Simulation summary

formula; method; calculated minimum direct band gap [eV]; calculated E_gap with SO coupling [eV]; energy separation between the spin-up and spin-down valence band maxima [eV]; magnitude of the conduction-band-edge exchange splitting [eV]; quasiparticle residue at the top of the valence band; quasi-particle pole strength at the conduction band bottom; observed
manganochromite (Cr2MnO4); GW (G0W0 from r²SCAN); 3.62; 3.62; 0.22; 0.00; 0.71; 0.73; band gap 2.5 eV (single crystal, 10 K, optical conductivity onset from reflectivity)